DFT results

1. ordered Ta0.25Nb0.75As0.5P0.5 [Cm]: PET-OMat-S+D3(BJ) (machine-learned potential) ΔEf -0.86 eV/atom
2. La3Pd4Ga4 [Immm]: r2SCAN meta-GGA Ga 4s orbital occupancy per atom 1.2, normalized first moment of the occupied Ga 4s projected density of states about EF -6.48 eV, Ga 4p orbital occupancy per atom 2.1, normalized first moment of the occupied Ga 4p projected density of states about EF -2.27 eV
3. ordered LaW2Si0.5Ge1.5C [I4mm]: mBEEF ΔEf -0.32 eV/atom
4. Si-on-Si0.75Ge0.25(001) heterojunction with Sn incorporated on an interfacial Ge or Si lattice site, 1.66×10¹⁴ atoms/cm²: r2SCAN meta-GGA (remark: the alloy is an ordered stand-in) segregation energy from bulk Si0.75Ge0.25 -0.01 eV, interfacial segregation energy (Si bulk reference) -0.02 eV, dopant energy in bulk Si relative to bulk Si0.75Ge0.25 0.01 eV, band offset shift (Si − Si0.75Ge0.25) 0.00 eV
5. Ga5AlSb6 [P31m]: DFT (PBEsol) C44 24.43 GPa, Hill-averaged Poisson ratio 0.255, calculated Vickers hardness (empirical relation) 4.559 GPa, polycrystalline longitudinal elastic wave velocity vl 4.145 km/s, speed of sound (shear waves, polycrystal) 2.375 km/s, Debye temperature from elastic constants 256.9 K
6. ordered Hf0.5Zr0.5O2 [P2/c]: DD-r2SCANH with spin-orbit coupling bandgap difference (lowest direct − fundamental, DD-r2SCANH) 0.01 eV
7. NbNi15Sn4 [P4/mmm]: r2SCAN meta-GGA mean Bader atomic volume of niobium 12.2 Å³, mean Bader atomic volume of nickel 11.8 Å³, mean Bader atomic volume of tin 14.8 Å³
8. SnRh3Sc2 [P-3m1]: r2SCAN meta-GGA magnetisation μ0M 0.059 T, DOS spin polarization at EF 17 %
9. orthorhombic antiperovskite Sr3SiO(0 0 1) surface, film 3.5 angstroms in thickness: HSE12s computed smallest direct gap 0.289 eV [measured: Sr3SiO (Pnma): optical gap = 0.84 eV (from a Tauc plot for a direct gap, at room temperature, by diffuse reflectance, on a pressed powder)]
10. cubic MnO(100)/TiO2(110) (P4_2/mnm) interface: r2SCAN+rVV10 work of separation (WoS) 0.940 J m-2, closest atomic contact across the interface 2.05 angstrom, interfacial dipole shift -1.56 eV
11. NiY2Ge3 [P6/mmm]: r2SCAN meta-GGA computed band-gap energy 0.00 eV
12. Cu2MgSnS4 [I-42m], at 300 K: r2SCAN meta-GGA cutoff frequency for 50% of the phonon heat transport 34 cm⁻¹, cutoff frequency for 90% of the phonon heat transport 59 cm⁻¹
13. silica(21-30) surface [P6_322], O-terminated, with Si2O, O and O beneath, from the bulk band edges: HSE06 hybrid DFT surface electron affinity χ 3.36 eV [measured: SiO2 (amorphous): surface electron affinity = 0.9 eV (298 K)]
14. Mo6B3C [Amm2], -1.5% biaxial strain in the (001) plane, other dimensions held: r2SCAN meta-GGA lowest optical-branch frequency at the BZ center (negative for an imaginary mode) 134.1 cm⁻¹
15. cubic Y3KF10, absolute temperature 300 K: r2SCAN meta-GGA median free path ℓ of the phonons that carry heat 34 nm, median heat-carrier speed 2.9 km/s, median relaxation time τ of the heat carriers 7.5 ps
16. Cu2NiLa [Cmcm]: r2SCAN meta-GGA imaginary part of the interband dielectric function at 0.5 eV 64, imaginary part of the interband dielectric function at 0.75 eV 52, imaginary part of the interband dielectric function at 1 eV 32, imaginary part of the interband dielectric function at 1.25 eV 24, imaginary part of the interband dielectric function at 1.5 eV 17, imaginary part of the interband dielectric function at 2 eV 17